Computed values

Within r²SCAN, Ti3Co2Sn3 (P-62m) is found to have an intensity reflection coefficient at 450 nm of 52 %, an intensity reflection coefficient at 550 nm of 51 %, an intensity reflection coefficient at 633 nm of 53 % and an intensity reflection coefficient at 650 nm of 53 %.
Within r2SCAN+rVV10, BaLaS2F (P4/nmm) is found to have a mean atoms-in-molecules (AIM) charge on Ba of 1.61 e, a mean atoms-in-molecules (AIM) charge on La of 1.89 e, a mean atoms-in-molecules (AIM) charge on S of -1.33 e and a mean atoms-in-molecules (AIM) charge on F of -0.85 e.
Within r²SCAN, Mg7In2Al2 (C2/m) is found to have an interband contribution to ε2 at 0.5 eV of 180, an interband contribution to ε2 at 0.75 eV of 121, an interband contribution to ε2 at 1 eV of 81, an interband contribution to ε2 at 1.25 eV of 56, an interband contribution to ε2 at 1.5 eV of 34 and an interband contribution to ε2 at 2 eV of 15.
AgGa4Al7 (P-3m1) was studied in r²SCAN, where its hyperbolic bandwidth equals 0.00 eV and its mean imaginary dielectric constant ε₂ due to interband transitions at wavelengths of 800 to 2500 nm equals 103.
Within HSE06, Cs2AgVS4 (Fddd) is found to have a computed minimum direct band gap of 2.60 eV and a computed Eg^SOC of 2.41 eV.
Within HSE06, YMgScSe4 (Imma) is found to have a computed band gap Eg of 2.07 eV.
Within r²SCAN, Sn6NbOF15 (Cc) is found to have an energy above the convex hull of 0.0 meV atom⁻¹, a cohesion energy of 4.43 eV atom⁻¹, a D_calc of 4.52 g/cm³ and a SOC-corrected formation energy of -2.591 eV atom⁻¹.
Ca2ScTaN4 (P2/m) was studied in r²SCAN, where its mean atoms-in-molecules (AIM) charge on Ca equals 1.42 e, its mean atoms-in-molecules (AIM) charge on Sc equals 1.90 e, its mean atoms-in-molecules (AIM) charge on Ta equals 2.56 e and its mean atoms-in-molecules (AIM) charge on N equals -1.82 e.
the (0 0 1) Au12Ge surface (Im-3) (7.7 Å film) was studied in HSE06 (remark: doubtful: it includes the strain energy of another functional's geometry), where its surface energy equals 0.83 J/m².
Within revTPSS, ordered Sc0.5In0.5N (R-3m) is found to have an E_f of -0.87 eV atom⁻¹.
Experimentally, unstrained SnTe (Fm-3m) has a volume of 31.55 Å³/atom (diffraction). Within OFR2, rocksalt tin telluride (Fm-3m) (-1.6% uniaxial strain along [001]) is found to have an average volume per atom of 30.8 Å^3/atom.
NiCoF4 (Cmmm) was studied in r2SCAN+U, where its average volume per atom equals 11.4 Å^3/atom.
Within MACE-MPA-0 (machine-learned potential), V2MoMn (F-43m) is found to have an average volume per atom of 13.3 Å^3/atom.
ordered CoIn0.2Ga0.8 (P4/mmm) was studied in r2SCAN + SOC, where its magnetic anisotropy energy density equals 0.43 MJ/m³ and its MAE equals 0.067 meV per magnetic atom.
Within r²SCAN, Mo2RuB2 (Pnnm) is found to have a bare Drude plasma energy of 3.62 eV, a lowest of the three principal unscreened plasma energies of 2.91 eV, a plasmonic quality factor −ε1/ε2 at 633 nm of 0.13, a total solar absorptance of an opaque surface of 36 %, a VLT (10 nm film) of 16 % and a hyperbolic bandwidth of 0.00 eV.
Zr6FeBi2 (P-62m) was studied in r²SCAN, where its magnetic moment equals 0.00 μB/atom.